Cu2C2N3H2Br2 in C2/c, #15 was studied in r2SCAN, where its hull distance equals 151 meV atom⁻¹, its crystal binding energy relative to isolated atoms equals 4.18 eV per atom and its theoretical density equals 3.69 g/cm³. Within r2SCAN+rVV10, antifluorite rubidium oxide (111) in Fm-3m, #225 (Rb-terminated, with O beneath) (remark: The ionisation energy lies outside the usual range, so it may be wrong) is found to have a theoretical Eg(surface) of 0.88 eV. Within r2SCAN+rVV10, Al2Mg2Se3S2 in P-3m1, #164 (at a temperature of 300 K) is found to have a third-order force as a percentage of the second-order force for classical thermal displacements of 19, a percent of heat-carrying phonon scattering due to four-phonon processes of 6 and a percent of lattice heat conduction due to interband phonon tunneling of 2. Within HSE06+SOC, AgCuInGaTe4 in I-4 is found to have an intrinsic electrical conductivity in the a direction divided by the relaxation time at 600 K of 0.00040 ×10¹⁸ per Ω m s, an intrinsic electrical conductivity in the a direction divided by the relaxation time at 900 K of 0.014 ×10¹⁸ per Ω m s, an undoped electrical conductivity over relaxation time along the c axis at 600 K of 0.00039 ×10¹⁸ per Ω m s and an undoped electrical conductivity over relaxation time along the c axis at 900 K of 0.013 ×10¹⁸ per Ω m s. Within WC, KTl2AlF6 in Fm-3m is found to have a lowest zone-center optical phonon frequency (negative if imaginary) of -65.07 cm-1. MgC2 in C2/m was studied in HSEsol, where its theoretical band gap equals 3.55 eV. AuPd14Zr in P4/mmm, #123 was studied in r2SCAN, where its product of resistivity and electron mean free path along the least favourable axis equals 13.0 ×10⁻¹⁶ Ω m². Within r2SCAN, from the Fermi surface, Zn2AuAg in I-4m2, #119 is found to have an average plasma frequency of 7.63 eV. GaSiO3 (11-20) in P-31m, #162 was studied in r2SCAN, where its surface ionisation energy equals 6.32 eV. Within HSE06, HfNaKS3 in C2/m, #12 is found to have a theoretical band gap of 3.18 eV. Within r2SCAN, palladium in I4/mmm, #139 is found to have a Pd 4d contribution to N(EF) in states per eV per Pd atom of 1.34. a-As28S51Se21 was studied in r2SCAN+rVV10 (remark: a learned potential made the glass; this method failed its lab check; its conductivities tend to be low), where its diffuson thermal conductivity (Allen-Feldman) at 300 K equals 0.149 W m⁻¹ K⁻¹ and its Dth at 300 K equals 0.109 mm²/s. Within r2SCAN+U, VMg6O8 in Fm-3m, #225 (remark: has imaginary modes; without LO-TO splitting) is found to have a maximum zone-center phonon frequency (no LO-TO splitting) of 660 cm-1. Within PBEsol, InAgSe2O8 in C2/m, #12 is found to have an atomic volume of 14.7 Å³/atom. Within DD-RSH-CAM, a native potassium interstitial in AlK3As2 in P-1, #2 is found to have a donor level (0/+) above Ev of 1.43 eV and a donor level (0/+) below Ec of 0.18 eV. KSnSb in P63mc was studied in r2SCAN, where its atomic volume equals 37.1 Å³/atom. Experiment gives it a volume of 35.89 Å³/atom (diffraction). Within PBEsol, ZnCdSSe in P3m1, #156 ((0001) biaxial strain, ε = -0.8%) is found to have a lowest zone-center optical phonon frequency (negative if imaginary) of 25.86 cm-1. MgZn2-type Ru2Gd was studied in HSE06, where its magnetic moment per atom equals 1.99 μB/atom. Experimentally, it has a saturation moment per atom of 2.1 μB (MgZn2 type, 0 K). ZnMoNb2 in P4/mmm, #123 (-2.25% strain along [110], no Poisson relaxation) was studied in HSE06, where its theoretical band gap equals 0.00 eV. Yb3Pd2Ga9 in Immm was studied in r2SCAN, where its real part of the relative permittivity at 633 nm equals 3.0 and its imaginary part of the dielectric function at 633 nm equals 30. Within r2SCAN, Pt5Ga3/BAs(001) is found to have an interface energy of 0.55 J m-2. Within PBE0, Si on Hf's site next to Sr on Hf's site in HfO2 in Pca21 (remark: some electrons of Si_Hf–Sr_Hf(-4) may be the host's own) is found to have a transition level (4-/2-) above Ev of 5.89 eV. the ZrH2(101)/Ge(100) contact was studied in r2SCAN+rVV10 with HSE06 band edges (remark: this method failed a lab check: a barrier's change between two metals on one substrate), where its ΦBn equals 0.63 eV and its ΦBp equals 0.04 eV. Within MACE-MPA-0 (machine-learned potential), Th4SiGe3Se4 in C2/m, #12 is found to have a ΔEf of -1.27 eV per atom. NiBa2Po3O12 in R-3m, #166 was studied in r2SCAN, where its per-atom electron population of the occupied O(2p) states equals 4.9 and its normalized first moment of the occupied O 2p projected density of states about EF equals -3.42 eV. Bi2Ti7 in P-62m, #189 was studied in r2SCAN, where its atomic volume equals 19.4 Å³/atom. Valence-band holes in GaLa2N3 in C2/c, #15 was studied in r2SCAN+SOC, where its peak τ-scaled power factor σS²/τ at 300 K equals 12 ×10¹⁰ W/(m K² s), its peak τ-scaled power factor σS²/τ at 600 K equals 24 ×10¹⁰ W/(m K² s) and its peak τ-scaled power factor σS²/τ at 900 K equals 30 ×10¹⁰ W/(m K² s). Si2N2O(100) with a CrSBr(001) overlayer, lattice match 2 was studied in r2SCAN+rVV10 with HSE06 band edges, where its valence band lineup (CrSBr measured from Si2N2O) equals 1.35 eV and its conduction band lineup (CrSBr measured from Si2N2O) equals -3.57 eV. UNaCl6 in C2/m, #12 was studied in r2SCAN+rVV10, where its μ0M equals 0.051 T. CoF2 in P42/mnm was studied in r2SCAN+U, where its distance between the nearest cobalt and fluorine atoms equals 2.02 angstrom. YNiGe2 in Cmcm was studied in r2SCAN, where its yttrium electric field gradient (Vzz) equals 2.77 ×10²¹ V/m², its quadrupole asymmetry parameter for yttrium equals 0.30, its nickel electric field gradient (Vzz) equals -1.11 ×10²¹ V/m², its quadrupole asymmetry parameter for nickel equals 0.30, its Ni quadrupolar coupling constant CQ (absolute value) equals 4.34 MHz and its highest-frequency Ni NQR line equals 2.20 MHz. Within r2SCAN+rVV10, Y3LaSe6 in P2_1/m, #11 (at a temperature of 300 K) is found to have a κph ∥ a of 1.9 W m⁻¹ K⁻¹, a b-axis lattice thermal conductivity of 3.5 W m⁻¹ K⁻¹ and a lattice thermal conductivity along [001] of 2.4 W m⁻¹ K⁻¹.